Simulation summary

| compound | space group | system | theory | remark | result | experiment |
|---|---|---|---|---|---|---|
| NbW3S5Se3 | Cm | neutral selenium on the sulfur site (site 2 of 5), 24-atom supercell, elemental reference states | PET-MAD-S 1.6 (machine-learned potential) | doubtful: it includes the strain energy of another functional's geometry | formation energy 0.58 eV | - |
| AlB2-type niobium diboride | P6/mmm | pressurized to 6 GPa | PBEsol | - | change in volume -1.894 % | - |
| Ga2Al7 | Cmmm | - | PBEsol | - | mean linear thermal expansion at 300 K in the full quasi-harmonic approximation by PBEsol 27.1 10⁻⁶/K; share of the other modes' expansion at 300 K that stiffening modes cancel, by PBEsol 0.0 % | - |
| LiTlSe2 | I-42d | - | rSCAN | - | computed smallest direct gap 1.204 eV | - |
| Rb3GaAs2 | Ibam | - | r²SCAN | - | volume 34.8 Å³ per atom | - |
| Hf3O | P63/mmc | - | r²SCAN | - | formation energy -1.32 eV per atom | - |
| MnFeF4 | C2/m | - | r2SCAN+U | - | largest atomic moment 4.23 μB; magnetisation 0.78 T; lead of parallel spins over the best other order -14.4 meV per magnetic atom | - |
| BaCuScTe3 | Cmcm | - | HSE06 | - | computed least direct gap 1.27 eV | - |
| ZrRh | Cmcm | - | r²SCAN | - | density 8.92 g/cm³; energy above competing phases -80 meV/atom; cohesive energy 6.44 eV/atom; states at Fermi level 0.39 per eV per atom | - |
| BiSbTe2Se | R3m | - | r2SCAN+D4 | - | net magnetic moment 0.00 μB per atom | - |
| magnesium-doped AlN containing 40 mol% GaN, with a dopant concentration of 10^16 cm⁻³, grown at 1050 °C and anion share 1 | - | - | VASP (PBEsol with hybrid band edges) | - | acceptor level 0.943 eV | - |
| Zr2SnO6 | P312 | - | r²SCAN | - | net magnetic moment 0.00 μB per atom | - |
| dinickel phosphide | P-62m | - | PBE | - | volume 11.2 Å³ per atom | volume = 11.17 Å³/atom (diffraction) |
| rhombohedral lanthanum aluminate | - | temperature: 400, grain: 20 | r²SCAN | - | lattice thermal conductivity in its best direction at 400 K by the Boltzmann equation in r2SCAN 8.66 W/(m K); mean lattice thermal conductivity with one isotope of each element at 400 K by the Boltzmann equation in r2SCAN 7.74 W/(m K); share of the heat-carrying phonons' scattering that is by four-phonon collisions at 400 K by the Boltzmann equation in r2SCAN 12 %; free path beyond which half of the heat is carried at 400 K by the Boltzmann equation in r2SCAN 2.8 nm | - |
| TaInS2 | P-6m2 | - | r2SCAN+SOC | - | density of states within about 0.2 eV of the Fermi level 0.334 states/eV per atom; mean Fermi velocity 5.257 10⁵ m/s | - |
| K2CaMgP2 | Ibam | - | r2SCAN+rVV10 | - | volume 27.7 Å³ per atom | - |
| CuCl | Fm-3m | - | PBE | - | bulk modulus 58 GPa | CuCl (cubic ZnS type, F-43m): bulk modulus = 40 GPa (mean cation polyhedral modulus, equals crystal's by symmetry) |
| MnCo2H3 | Cmmm | double counting: fixed, kelvin: 600 | PBEsol+DMFT at 600 K with a fixed double counting, paramagnetic | - | paramagnet's gap by DMFT 0.0 eV; paramagnet's largest lasting local moment along one axis by DMFT 3.0 μB; largest instantaneous local moment along one axis by DMFT 3.27 μB | - |
| lutetium oxychloride | Pmmn | - | r²SCAN | - | net magnetic moment 0.00 μB per atom | - |
| U2B2C | I4/mmm | - | r²SCAN | - | net magnetic moment 0.00 μB per atom | - |
| Rb2HfI6 | P-3m1 | - | r2SCAN+rVV10 | - | net magnetic moment 0.00 μB per atom | - |
| Ti2SiP | P21/m | - | r²SCAN | - | net magnetic moment 0.00 μB per atom | - |
| Pb3Zn17S17 | P3m1 | wavelength: 555, thickness: 200 | PBEsol, from the optical spectrum | - | plasma energy of the free electrons 2.04 eV | - |
| MgCo2B2 | Cmmm | - | r²SCAN | - | computed band gap 0.00 eV | - |
| LaMnAs | - | (100) slab, roughly 8 angstroms thick, using the ordered phase's crystallographic axes, outermost lanthanum atoms replaced by praseodymium | PBEsol | - | density of states within about 0.2 eV of the Fermi level 1.733 states/eV per atom; spin polarisation near the Fermi level 52.05 %; largest spin moment on one atom 2.120 μB | - |
| copper aluminum disulfide | P3m1 | - | r²SCAN | - | density 3.91 g/cm³; cohesive energy 4.18 eV/atom | CuAlS2 (I-42d): density = 3.45 g/cm³ |
| Cs2ClF | P4/mmm | - | WC | doubtful: it includes the strain energy of another functional's geometry | energy of mixing from CsF and CsCl in the Fm-3m structure 88.45 meV/atom | - |
| LuTaN2 | P63/mmc | - | r²SCAN | - | density 13.80 g/cm³; energy above competing phases -13 meV/atom; cohesive energy 7.19 eV/atom; states at Fermi level 0.01 per eV per atom | - |
| Ni3O | P6322 | - | r²SCAN | doubtful | lowest optical phonon at the zone centre (negative if imaginary) -83.01 cm⁻¹ | - |
| L11 PtCu | R-3m | - | PBE | - | volume 14.0 Å³ per atom | - |
| 3R-WS2 | R3m | sheet, 3 layers | SevenNet-0+D3(BJ) (machine-learned potential) | - | cleavage energy 0.53 J/m² | - |
| PbBrI | P3m1 | 2D sheet, 1L | rev-vdW-DF2 | - | cleavage energy 0.18 J/m² | - |